First-principles data

| crystal | symmetry | system | functional | remark | result | expt. |
|---|---|---|---|---|---|---|
| orthorhombic B3O6Y | Ibam | Mg replacing Y (Mg_Y), optimal growth conditions for forming the defect | r2SCAN with HSE06 band edges | further charges may be stable | ΔHf (EF = E_VBM + Eg/2) 1.07 eV | - |
| tetragonal FeIrNi2 | I-4m2 | - | r2SCAN+SOC | - | m_orb(Fe) for M ∥ c 0.076 μ_B; iron orbital moment m_orb for S ∥ a 0.087 μ_B | - |
| V2FeRh3 | Cmmm | - | r2SCAN | - | reflectivity at 450 nm 64 %; reflectivity at 550 nm 66 %; reflectivity at 633 nm 66 %; reflectivity at 650 nm 66 % | - |
| HfNiGe | Pnma | - | r2SCAN | - | K0 175 GPa | - |
| cubic ZnGa2O4 (100)/cubic PbS (100) interface | - | - | r2SCAN+rVV10 | - | minimum atom–atom distance between film and substrate 2.23 angstrom; interfacial dipole 1.37 eV | - |
| Bi-II(111) surface | - | - | r2SCAN+rVV10 | - | surface energy γ 0.4 J/m^2 | Bi (phase not stated): mean surface energy = 0.55 J/m² (523 K, approximate value) |
| monoclinic Co7Fe3 | C2/m | - | r2SCAN | - | elongation of the equilibrium morphology 1; ECS flatness 1; weighted surface energy of the Wulff shape 2.581 J/m^2; formation energy of a 5-nanometer particle 0.114 eV per atom; sphericity of the Wulff shape 0.94 | - |
| Sc2AgSn3 | C2/c | - | r2SCAN | - | Drude plasma energy ħΩ_p 2.91 eV; Fermi-surface rms average of vF 3.72 ×10⁵ m/s; product of resistivity and mean free path 24.5 ×10⁻¹⁶ Ω m²; minimum plasma frequency 2.47 eV; highest plasma frequency ωp in any direction 3.14 eV; ρ × λ (best axis) 21.7 ×10⁻¹⁶ Ω m² | - |
| SnP2 | Cmmm | - | r2SCAN | - | N(EF) 0.35 per eV per atom | - |
| stannite CoCu2S4Sn | - | - | r2SCAN+rVV10 | with PBEsol+U's ε∞ | maximum phonon frequency at Γ with the non-analytical term correction 351 cm⁻¹ | - |
| monoclinic C3LaScW2 | Cm | - | r2SCAN | - | atomic volume 15 Å³ per atom | - |
| rhombohedral F8TiZr3 | R3m | - | RPA@r2SCAN | - | ΔHf -2.9 eV per atom | - |
| ZnBeGe2N4 | I-4 | Al on Zn's site | HSE06 | - | (1+/0) level relative to the valence band maximum 3.79 eV; (1+/0) level's depth below the conduction band minimum 0.04 eV | - |
| P-3m1 CaO2H2(0001) on P21/c Ba2TiO4(010) | - | - | r2SCAN+rVV10 with HSE06 band edges | - | ΔEv (CaO2H2 relative to Ba2TiO4) -0.897 eV; ΔEc (CaO2H2 relative to Ba2TiO4) -0.519 eV | - |
| NaLiRuF6 | C2/c | - | r2SCAN | - | average atomic basin volume of sodium from Bader analysis 8.3 Å3; average atomic basin volume of lithium from Bader analysis 2.9 Å3; average atomic basin volume of ruthenium from Bader analysis 10.6 Å3; average atomic basin volume of fluorine from Bader analysis 15.2 Å3 | - |
| monoclinic Au2CS3 | P21/m | - | rVV10 | - | K0 31 GPa | - |
| hexagonal Mg6RuTe2 | P-62m | - | r2SCAN | - | on-site magnetic moment m_Ru 0.33 μ_B | - |
| Ruddlesden-Popper HfO4Sr2 | - | - | r2SCAN | - | bulk modulus divided by modulus of rigidity 1.72; longitudinal sound velocity 6.03 km/s; transverse sound velocity 3.45 km/s; vm 3.83 km/s; TD 460 K; glass limit of κ_lat 1.2 W/(m·K) | - |
| orthorhombic RbSb3Sn3 | Pnma | temperature: 900, bands: hse06, doping: 19 | Boltzmann transport at a constant relaxation time (r2SCAN's bands fitted to HSE06's, with spin-orbit coupling) | - | p-type Seebeck coefficient S (10¹⁹ cm⁻³, 900 K, CRTA) 429 μV/K; m*_cond (10¹⁹ holes/cm³, 900 K) 1.10 mₑ; complexity factor at 900 K under 10¹⁹ cm⁻³ hole doping 1.0; (S²σ)_max for hole doping (CRTA, τ = 10 fs, T = 900 K) 19.9 μW/(cm K²); best-axis power factor S²σ at optimal hole doping at 900 K for a relaxation time of 10 fs 49.8 μW/(cm K²); p-type power factor anisotropy at 900 K (best-axis peak over worst-axis value at the same doping) 34.0 | - |
| rhombohedral B3Ba3InO9 | R-3 | temperature: 300 K | r2SCAN | - | lattice thermal conductivity 2.5 W/(m·K); lattice contribution to thermal conductivity in the isotopically pure limit 2.6 W/(m·K); κph with boundary scattering for 100 nm grains 1.8 W/(m·K); lattice thermal diffusivity (D_lat) 1.2 mm²/s; CV 2.07 MJ/(m³ K); heat-capacity-weighted anharmonic phonon linewidth as a percentage of frequency 2.6 | - |
| rhombohedral Ir7La3Pd2 | R-3m | - | r2SCAN | - | single-crystal elastic constant C11 279 GPa; single-crystal elastic constant C12 179 GPa; single-crystal elastic constant C13 128 GPa; single-crystal elastic constant C33 305 GPa; single-crystal elastic constant C44 57.2 GPa; single-crystal elastic constant C14 16.8 GPa | - |
| tetragonal NiPt(001) surface | I41/amd | 3.8 Å thick film | r2SCAN | - | magnetic moment per atom 0.7 Bohr magnetons per atom | - |
| tetragonal AlGaZr4 | P4/mcc | - | r2SCAN | - | absorption cross section per unit volume of a small sphere in water from 400 to 700 nm 18 μm²/μm³; absorption cross section per unit volume of a small sphere in water from 700 to 1350 nm 6.8 μm²/μm³ | - |
| HfPdSi | P21/m | - | PBEsol | - | atomic volume 16 Å³ per atom | HfPdSi (Pnma): volume = 16.05 Å³/atom (diffraction) |
| monoclinic C10H7FN2O2 | P21 | - | r2SCAN+rVV10 | - | principal EFG component Vzz at the F site 27.1 ×10²¹ V/m²; (Vxx − Vyy)/Vzz at the F site 0.18 | - |
| monoclinic CoO5PoSr | C2/c | - | r2SCAN+U | - | average atomic basin volume of strontium from Bader analysis 17.5 Å3; average atomic basin volume of cobalt from Bader analysis 11.5 Å3; average atomic basin volume of polonium from Bader analysis 12.1 Å3; average atomic basin volume of oxygen from Bader analysis 15.5 Å3 | - |
| trigonal O3SbTl | P-31c | - | r2SCAN+rVV10 shifted to the HSE06 gap | - | lowest photon energy with direct absorption coefficient α_dir ≥ 1 μm⁻¹ 3.51 eV; calculated absorption threshold measured from the band-gap energy 0.27 eV; lowest photon energy with direct absorption coefficient α_dir ≥ 10 μm⁻¹ 3.78 eV; optical absorption coefficient for vertical transitions at a wavelength of 589 nm 0.00 per μm; ideal PCE at 0.5 μm absorber thickness (direct transitions only) 1.1 % | - |
| hexagonal YSi2 (11-20)/chalcopyrite CuAlTe2 (110) interface, fit 2 | - | - | r2SCAN+rVV10 | this method failed a lab check: work of separation | separation work 0.669 J/m^2 | - |
| rhombohedral AlLa2Mg3 | R-3m | - | r2SCAN | - | magnitude of CQ(Mg) 3.00 MHz; highest ν_NQR(Mg) 0.808 MHz; principal EFG component Vzz at the Al site 2.09 ×10²¹ V/m²; (Vxx − Vyy)/Vzz at the Al site 0.00; magnitude of CQ(Al) 7.42 MHz; highest ν_NQR(Al) 2.23 MHz | - |
| trigonal CaCl6InU | P-31c | - | HSE06 | - | calculated band-gap energy 3.1 eV | - |
| triclinic C14H14FNO2 | P-1 | - | r2SCAN+rVV10 shifted to the HSE06 gap | - | n(0) 1.71; ε∞ 2.92; refractive index at a wavelength of 589 nm 1.74; birefringence in the long-wavelength limit 0.160; optical anisotropy Δn (589 nm) 0.178; V-number 33 | - |
| tetragonal Ca2InRh4Sn3 | P-4m2 | - | r2SCAN | - | elastic shear modulus 23.7 GPa; Young's modulus of elasticity 66.1 GPa; Poisson coefficient 0.39; density ρ 7.51 g cm⁻³; bulk modulus −V(∂P/∂V) 103 GPa; universal anisotropy index A^U 0.43 | - |